Calculated properties

SevenNet-0 (machine-learned potential) predicts that SnZnO2 (I-42d) has a volume of 16.0 Å³/atom.
DFT (r2SCAN) predicts that TiN (at 1.5 GPa) has a resistivity at 300 K of 16.4 μΩ cm. Experimentally, TiN (fcc, Fm-3m) at ambient pressure has a resistivity of 21.7 μΩ cm (293 K).
PET-OMAD-S (machine-learned potential) gives InP a Vickers hardness (empirical estimate) of 4.773 GPa, a longitudinal speed of sound in a polycrystal of 4.709 km/s, a transverse speed of sound in a polycrystal of 2.577 km/s and an elastic Debye temperature of 290.9 K. In the lab, InP (F-43m) shows a microindentation hardness of 4.1 GPa, a longitudinal speed of sound of 5.16 km/s, a transverse speed of sound of 3.08 km/s and a Debye temperature of 322 K (referred to 0 K).
DFT (LDA) gives a 2D sheet of H2P2ZrO6 (No. 164) (1 layer) a cleavage energy of 0.23 J/m2.
DFT (r2SCAN) gives Fe2PtGa (No. 123) a volume of 13.4 Å³/atom.
DFT (r2SCAN) gives LiRh (P-6m2) (remark: the magnetic order is undecided) a largest atomic moment of 0.36 μB, a magnetisation of 0.00 T, a size of the spin polarisation at Fermi level of 0.0 % and a lead of parallel spins over the best other order of -3 meV per magnetic atom.
DFT (PBE) gives Mn3Co2Si3 (No. 224) a largest atomic moment of 2.58 μB, a magnetisation of 0.40 T, a size of the spin polarisation at Fermi level of 100 % and a lead of parallel spins over the best other order of 116 meV per magnetic atom.
a learned potential, at 300 K with vibrations, on a structure that the potential relaxed and DFT didn't predicts that MoNi3Al4 (No. 229) has a volume at 300 K with vibrations by a learned potential of 12.94 Å³ per atom.
DFT (PBEsol) predicts that the neutral N_{i} defect in AuBe5-type ZrCu5 (24-atom cell) has a density of states within about 0.4 eV of the Fermi level of 0.411 states/eV per atom.
MACE-MPA-0 (machine-learned potential) gives cuprite (Cu2O) (at 20 GPa) a volume of 11.7 Å³/atom. Measurements on Cu2O (Pn-3m) at ambient pressure find a volume of 12.96 Å³/atom (diffraction).
r2SCAN+rVV10 predicts that HgNbS2 (P-6m2) has a least plasma energy over polarisations of 2.28 eV, a share of sunlight that a flat surface absorbs of 59 %, a plasmonic quality −ε1/ε2 at 633 nm of 0.00, a reflectance at 633 nm of 26 %, a transmittance of daylight through a film 10 nm thick of 58 % and a contrast of the reflectance between polarisations at 633 nm of 5 points.
r2SCAN+rVV10 gives NaZnP (No. 129) a magnetic moment of 0.00 μB/atom.
DFT (r2SCAN) gives the (0 1 0) surface plane of ordered W0.6Mo0.4 (No. 69) (8.9 Å film) a mean distance to the nearest neighbour of 2.672 Å, a distance between the film's outermost nuclei of 6.583 Å and a shortest distance between two atoms of 2.665 Å.
r2SCAN+U predicts that HfVF6 (No. 225) has a density of 4.22 g/cm³ and an energy above competing phases of 0 meV/atom.
DFT (r2SCAN) gives W2CoNiSi2 (No. 63) (no spin) a formation energy of -0.39 eV/atom.
r2SCAN+rVV10 predicts that CoC4N3 (No. 12) has a magnetic moment of 0.00 μB/atom.
DFT (PBEsol) gives CdAs2O6 (P-31m) (at 1.5 GPa) a theoretical smallest direct gap of 2.377 eV.
the Bethe-Salpeter equation (on r2SCAN's bands) gives quartz-type BPO4 (No. 152) (gap: G0W0) a binding energy of the lowest singlet exciton by the Bethe-Salpeter equation of 1.143 eV, a height of the first bright exciton above the lowest singlet of 713 meV, a separation of the lowest singlet from the first that isn't dark of 84 meV and a height of the lowest singlet exciton above the lowest triplet of 418.1 meV.
r2SCAN+rVV10 predicts that KBaSb (No. 216) has a formation energy of -0.96 eV/atom.
r2SCAN+U predicts that NaCdMoF6 (No. 149) (remark: the magnetic order is undecided) has a magnetic moment of 0.00 μB/atom.
PBE with spin-orbit coupling, by independent particles and with the shift to HSE06's gap, at long wavelengths gives Sc3RhO6 (No. 148) (gap: HSE06, wavelength: 589, thickness: 500) a long-wave refractive index by independent particles with spin-orbit coupling of 2.19 and a long-wave birefringence by independent particles with spin-orbit coupling of 0.013.
DFT (r2SCAN) predicts that LaAu2Si2 (No. 139) has a formation energy of -0.69 eV/atom.
DFT (r2SCAN) gives NiRhSb (P4/nmm) a density of 10.27 g/cm³, a cohesive energy of 4.51 eV/atom and a states at Fermi level of 0.141 per eV per atom.
DFT (PBEsol) gives rock-salt HfC (Fm-3m) a density of 12.94 g/cm³, a mean distance to the nearest neighbour of 2.304 Å, a lattice constant a of 4.607 Å and a mean distance from the Hf site to its 6 nearest neighbours of 2.304 Å. Experiment gives it a density of 12.7 g/cm³ (cubic) and a = 4.65 Å (fcc).